{"compound": "C12H16Cl2CuN4O2", "space_group": "P-1", "method": "optPBE-vdW", "magnetic moment [μB/atom]": 0.0}
{"compound": "Ga1 In1 Mg1 Sc1", "space_group": "Pmmm", "method": "r2SCAN meta-GGA", "nearest neighbours (Mg–In) [Å]": 3.01, "nearest neighbours (Sc–Ga) [Å]": 3.01}
{"compound": "CsSmGeSe4", "space_group": "P212121", "measured": "volume 31.04 Å³/atom (298 K, diffraction)", "method": "vdW-DF3-opt2", "volume [Å³/atom]": 31}
{"compound": "Cl5 Mn1 Rb1 Zn1", "space_group": "C2/c", "method": "HSE06 hybrid DFT", "calculated least direct gap [eV]": 5.16}
{"compound": "Ag1 Mg2 Pd9", "space_group": "P4/mmm", "method": "r2SCAN meta-GGA", "elastic constant (C11) [GPa]": 180, "elastic constant (C12) [GPa]": 134, "elastic constant (C13) [GPa]": 134, "elastic constant (C33) [GPa]": 181, "elastic constant (C44) [GPa]": 67.0, "elastic constant (C66) [GPa]": 65.9}
{"compound": "half-Heusler ScNiBi(100)", "system": "ScBi-terminated, with Ni beneath", "method": "r2SCAN meta-GGA", "work function [eV]": 3.4}
{"compound": "ordered In0.25Ga0.75As0.5Sb0.5", "space_group": "R3m", "method": "PET-OMat-S (machine-learned potential)", "formation energy [eV/atom]": -0.2}
{"compound": "Am1 O6 Sr2 Yb1", "space_group": "P2_1/c", "method": "r2SCAN meta-GGA", "energy above hull [meV/atom]": 0.0, "cohesive energy [eV/atom]": 5.60, "density [g/cm³]": 7.70}
{"compound": "C2H12F4N2O2V", "space_group": "P2_1", "method": "r2SCAN+U+rVV10", "calculated least direct gap [eV]": 2.43}
{"compound": "B6 Cr1 O18 Sc1 Sr6", "space_group": "R-3", "method": "r2SCAN+U and HSE06", "static dielectric constant": 10}
{"compound": "Co1 Ni1 Si1", "space_group": "Pnma", "method": "r2SCAN meta-GGA", "remark": "without LO-TO splitting", "highest zone-center phonon [cm-1]": 413}
{"compound": "Cs6Br5Cl", "space_group": "C2/m", "method": "r2SCAN+rVV10", "electron effective mass [m_e]": 0.39}
{"compound": "In1 N2 S1 Ti4", "space_group": "P-6m2", "system": "biaxial ε_∥ = +2.4%, (11-20) plane", "method": "vdW-DF-cx", "density of states within about 0.2 eV of the Fermi level [states/eV per atom]": 0.540, "energy relative to the unstrained cell [meV/atom]": 14.78, "mean in-plane stress, positive in tension [GPa]": 7.523}
{"compound": "F5 Ga1 Pd1", "space_group": "Immm", "method": "r2SCAN meta-GGA", "formation energy [eV/atom]": -2.2}
{"compound": "B1 Cr1 Mg1 O4", "space_group": "Pnma", "system": "temperature: 600 K", "method": "r2SCAN+U", "cubic forces at classical thermal displacements percent of harmonic": 17, "four phonon percent of heat carrying phonons scattering": 5, "tunnelling percent of conductivity": 7}
{"compound": "ordered GeS0.25Se0.5Te0.25", "space_group": "C2/m", "method": "PET-OMAD-S (machine-learned potential)", "bulk modulus [GPa]": 62}